Experimental results

[experimental] Na3V(PO3)3N (cubic, P213, Z = 4): conventional cell volume = 841.2 Å³
[experimental] BiAgOS (tetragonal ZrSiCuAs type, P4/nmm, 8 atoms per cell, powder XRD): conventional cell volume = 141.3 Å³
[experimental] CaB2Si2O8 (danburite (orthorhombic Pnam), Pnma, 52 atoms per cell, 300 K, Pnam setting, X-ray diffraction): conventional cell volume = 543.8 Å³
[experimental] Pd (cubic, Fm-3m, 4 atoms per cell, 300 K): conventional cell volume = 58.46 Å³
[experimental] Ca3TaGa3Si2O14 (P321, Z = 1, diffraction): conventional cell volume = 284.2 Å³
[experimental] LaIn2Rh (Cmcm, Z = 4, diffraction): conventional cell volume = 365.5 Å³
[experimental] RbSb (P212121, Z = 8): conventional cell volume = 674.7 Å³
[experimental] Er (hexagonal close-packed, P63/mmc, 2 atoms per cell): conventional cell volume = 61.37 Å³
[experimental] CePt2In7 (body-centered tetragonal, I4/mmm, Z = 2, single crystal, 2 K, single-crystal neutron diffraction): conventional cell volume = 455.2 Å³
[experimental] SiH (P-3m1, Z = 2, diffraction): conventional cell volume = 68.6 Å³
[experimental] TmMnO3 (P63cm, 30 atoms per cell, polycrystal, X-ray diffraction): conventional cell volume = 365.5 Å³
[experimental] LaOCl (P4/nmm, 6 atoms per cell, 301 K, X-ray powder diffraction): conventional cell volume = 116.8 Å³
[experimental] CaZn2Ge2 (I4/mmm, 10 atoms per cell): conventional cell volume = 192.3 Å³
[experimental] LaOs4P12 (filled skutterudite, Im-3, 34 atoms per cell): conventional cell volume = 528.4 Å³
[experimental] CoFe2O4 (Fd-3m, Z = 8, powder XRD): conventional cell volume = 590.8 Å³
[experimental] Rb2MnF5 (tetragonal, P4/mmm, 8 atoms per cell): conventional cell volume = 154 Å³
[experimental] Ag2MoO4 (Fd-3m, Z = 8, 298 K, diffraction): conventional cell volume = 809 Å³
[experimental] Ba2YTaO6 (Fm-3m, Z = 4, powder, X-ray diffraction): conventional cell volume = 597.6 Å³
[experimental] V2Ni2O7 (P21/c, Z = 4, diffraction): conventional cell volume = 498.3 Å³
[experimental] PaO2 (Fm-3m, Z = 4): conventional cell volume = 166.8 Å³
[experimental] Mg3Al2Si3O12 (Ia-3d, 160 atoms per cell, diffraction): conventional cell volume = 1503 Å³
[experimental] ThRh3 (Pm-3m, Z = 1, diffraction): conventional cell volume = 72.67 Å³
[experimental] SiO2 (tridymite, P63/mmc, Z = 4, single crystal, hexagonal): conventional cell volume = 182.4 Å³
[experimental] Al2Cu (θ' (tetragonal), I4/mmm, 6 atoms per cell, precipitate in Al alloy matrix): conventional cell volume = 95.6 Å³
[experimental] NaClO4 (cubic (H0_5), F-43m, 24 atoms per cell, high-temperature phase, stable above 308 C): conventional cell volume = 354.9 Å³
[experimental] Fe4N (antiperovskite, Pm-3m, 5 atoms per cell, bulk): conventional cell volume = 54.66 Å³
[experimental] H15C4N3Cl2 (Pnma, 96 atoms per cell, 100 K, diffraction): conventional cell volume = 909 Å³
[experimental] Ba2YbSbO6 (Fm-3m, 40 atoms per cell, X-ray powder diffraction): conventional cell volume = 586 Å³
[experimental] NdVO4 (ZrSiO4 type, I41/amd, Z = 4): conventional cell volume = 343.1 Å³
[experimental] MgBr2 (P-3m1, Z = 1, powder X-ray diffraction): conventional cell volume = 78.7 Å³
[experimental] Nd3Ga5O12 (garnet, Ia-3d, Z = 8): conventional cell volume = 1953 Å³
[experimental] DyNiH3SO7 (P212121, 52 atoms per cell, 293 K, diffraction): conventional cell volume = 527.6 Å³